First-principles data

crystal & space group & system & theory & result & experimental value \\
\hline
Cs6Po2O & P-3m1 & - & r2SCAN shifted to the HSE06 gap + spin-orbit coupling & refractive index at long wavelengths 2.18; electronic permittivity 4.74; refractive index at 589 nm 2.50; birefringence at long wavelengths 0.032; birefringence at 589 nm 0.167; onset of direct absorption at 1 per μm 1.97 eV & - \\
tolovkite (IrSbS) & P213 & - & r2SCAN & strongest Raman line 110 cm-1; strongest Raman line percent of area 36; strongest Raman line efficiency 3600 ×10⁻⁹ per cm per sr; total Raman efficiency 9800 ×10⁻⁹ per cm per sr; mean electronic permittivity 14.54 & - \\
hexagonal RuBa₃N₃ & #176 & Nᵢ×, 28-site supercell & HSE06 & density of states within about 0.4 eV of the Fermi level 0.541 states/eV per atom & - \\
monoclinic Sn₂PtMg₂ & #12 & - & r2SCAN & unscreened plasma energy of free electrons 4.52 eV; least unscreened plasma energy over polarisations 3.51 eV; lowest plasmon 14.07 eV; sunlight absorbed by an opaque piece 41 %; daylight through a 10 nm film 23 %; width of hyperbolic range 0.00 eV & - \\
Ti2CuSn & I4/mmm & - & r2SCAN & largest atomic moment 0.94 μB; magnetisation 0.00 T; size of the spin polarisation at Fermi level 3 % & - \\
orthorhombic AuCu₂Y₆ & #71 & - & r2SCAN & formation energy -0.30 eV/atom & - \\
tetragonal SnAlCuSe₄ & #82 & - & r2SCAN and r2SCAN+rVV10 & refractive indices for light polarised (across c) 2.842; refractive indices for light polarised (along c) 2.928 & - \\
tetragonal NbTiZr₂N₄ & #99 & (110)-oriented surface, 11.1 Å thick & HSE06 & density of states within about 0.2 eV of the Fermi level 0.294 states/eV per atom & - \\
monoclinic Os₂NaRbO₈ & #12 & - & r2SCAN & energy above hull 47 meV/atom; cohesive energy 4.73 eV/atom; density 4.31 g/cm³; formation energy with spin-orbit coupling -1.326 eV/atom & - \\
NiRhPdGa & F-43m & - & PBEsol & lattice constant a 5.927 Å; density 10.77 g/cm³; mean distance to the nearest neighbour 2.566 Å; shortest distance from Pd to its first shell of neighbours 2.566 Å; longest distance from Pd to its first shell of neighbours 2.566 Å & - \\
SrCr(PO4)2 & C2/m & - & r2SCAN+U & elastic constant (C11) 128 GPa; elastic constant (C12) 59.8 GPa; elastic constant (C13) 27.4 GPa; elastic constant (C22) 245 GPa; elastic constant (C23) 65.0 GPa; elastic constant (C33) 131 GPa & - \\
Fe2IrCl8 & Cm & - & r2SCAN+U+rVV10 & volume 24.7 Å³/atom & - \\
monoclinic Pt₅Pd₅Mo₂ & #12 & - & r2SCAN & interband ε2 (0.5 eV) 123; interband ε2 (0.75 eV) 97; interband ε2 (1 eV) 74; interband ε2 (1.25 eV) 63; interband ε2 (1.5 eV) 57; interband ε2 (2 eV) 45 & - \\
monoclinic FePO₄ & #14 & - & r2SCAN+U & largest atomic moment 3.90 μB; magnetisation 0.00 T; lead of parallel spins over the best other order -29 meV per magnetic atom & FePO4 (Pnma): ordered moment = 4.15 μB (for Fe, at 2 K, by neutron diffraction, on a powder) \\
EuAg2 & Imma & - & r2SCAN & colour CIELAB (L*) 84; colour CIELAB (a*) -1; colour CIELAB (b*) 3; colour CIELAB (C*) 4 & - \\
orthorhombic W₂C & - & (010)-oriented surface, terminated by W₂C over W₂C & r2SCAN & outer atoms move out from slab middle (W) -0.24 Å; outer atoms move out from slab middle (C) 0.10 Å & - \\